Calculated properties

PdIn5 (space group No. 51) by r2SCAN meta-GGA -> electronic DOS at the Fermi energy 0.35 per eV per atom
Cu2SiS3 (space group No. 36) by r2SCAN meta-GGA -> elastic stiffness C11 142 GPa, elastic stiffness C12 64.7 GPa, elastic stiffness C13 50.0 GPa, elastic stiffness C22 142 GPa, elastic stiffness C23 51.4 GPa, elastic stiffness C33 179 GPa
BaIn6Bi4 (space group No. 187) by r²SCAN+rVV10 -> density of states at the Fermi level with spin-orbit coupling 0.32 per eV per atom
La2AuGa (space group Amm2) by r2SCAN meta-GGA -> net spin magnetisation including spin-orbit coupling 0.06 μB per formula unit
BiCuOTe (space group P4/nmm), electrons by HSE06+SOC -> (PF/τ)_max (300 K, abs(S) ≥ 100 μV/K) 13 ×10¹⁰ W/(m K² s)
MgZnO2 (space group No. 141), (001) biaxial strain, ε = -1.5% by GGA-PBEsol -> average volume per atom 9 A^3/atom
BeCN2 (space group No. 119), Cu at the Be position by r²SCAN with HSE06 band edges -> luminescence band width at 300 K for capture of an electron by the defect with charge 0 0.51 eV
BaAgMgF6 (space group No. 12) by r2SCAN meta-GGA -> hull distance 45 meV atom⁻¹, cohesive energy 4.40 eV/atom, crystallographic density Dx 4.77 g/cm^3
Co14Ni (space group No. 136) by PBEsol+DMFT at 600 K with a fixed double counting, paramagnetic -> gap in the paramagnetic DMFT spectral function 0.0 eV, DMFT quasiparticle mass enhancement m*/mb 2.42, coefficient of the T-linear electronic heat capacity per formula unit in DMFT 314.3 mJ/(mol K²), largest instantaneous local magnetic moment along one axis from DMFT 1.70 μB, largest long-lived local moment of the paramagnet along a single axis from dynamical mean-field theory 1.04 μB
K2SrP2O6 (space group No. 12), 300 K by r2SCAN meta-GGA -> 100 × F_cubic/F_harmonic at classical thermal displacements 15
Ti2CO (space group No. 166) by r2SCAN meta-GGA -> modulus of rigidity (G) 145 GPa, E 362 GPa
Ca2Ni4AgSn3 (space group P-4m2) by PET-OMat-S (machine-learned potential) -> E_form -0.3 eV/atom
YMg7 (space group No. 225) by r2SCAN meta-GGA -> E_form 0.0 eV/atom
AgTa4S8 (space group No. 194) by HSE06 hybrid DFT -> computed Eg (with SOC) 0.00 eV
Sc2WN4 (space group Fd-3m) by r2SCAN meta-GGA -> crystallographic density Dx 6.43 g/cm^3, cohesive energy 6.44 eV/atom
Sr3La4O9 (space group No. 9), electrons by HSE06+SOC -> S at carrier concentration 1e+18 cm⁻³ and T = 900 K -720 μV/K, S at carrier concentration 1e+19 cm⁻³ and T = 900 K -522 μV/K, S at carrier concentration 1e+20 cm⁻³ and T = 900 K -325 μV/K, S at carrier concentration 1e+21 cm⁻³ and T = 900 K -141 μV/K
IrAsS (space group Pca21) by r²SCAN+SOC -> Seebeck coefficient along a at zero doping and T = 900 K -282 μV/K, undoped thermopower at 900 K with ∇T along b -324 μV/K, thermoelectric power of the undoped crystal parallel to the c axis at 900 K -268 μV/K
Sr3GeN3 (space group No. 148) by r2SCAN meta-GGA -> elastic stiffness C15 -3.3 GPa
TmRhAl (space group No. 62) by r2SCAN meta-GGA -> n(Tm 5d) per atom summed over filled states 2.0, Tm 5d-band center vs. EF (occupied states) -2.61 eV, n(Rh 4d) per atom summed over filled states 8.5, Rh 4d-band center vs. EF (occupied states) -2.74 eV, n(Al 3p) per atom summed over filled states 2.1, Al 3p-band center vs. EF (occupied states) -3.02 eV
BaCe2O4 (space group No. 62) by HSE06 hybrid DFT -> maximum absolute site-projected moment within Ce spheres 0.93 μB
MnTeO3 (space group Pnma) by r²SCAN+U -> 1D u_rms(Mn) at 0 K 0.047 angstrom, 1D u_rms(Te) at 0 K 0.034 angstrom, 1D u_rms(O) at 0 K 0.060 angstrom
Dy7Co4InGe12 (space group No. 83) by r2SCAN meta-GGA -> average volume per atom 18 A^3/atom; vs experiment: volume 18.66 Å³/atom (293 K, diffraction)
SrMg10Zn2 (space group No. 69) by r2SCAN meta-GGA -> nearest-neighbour Mg–Zn distance 2.85 angstrom, nearest-neighbour Mg–Mg distance 2.88 angstrom, nearest-neighbour Sr–Mg distance 3.57 angstrom
amorphous La–Hf–O (18.2 at.% La, 18.2 at.% Hf and 63.6 at.% O), Ce at the Hf position, EF = E_VBM, μ_Ce = E(fcc Ce), μ_Hf = E(hcp Hf), energies per atom, average over sites by r2SCAN meta-GGA (remark: the same calculation in HSE06 failed its lab check; a learned potential made the glass) -> defect formation energy (q = +1) 1.01 eV, defect formation energy (q = 0) 1.20 eV, defect formation energy (q = -1) 4.00 eV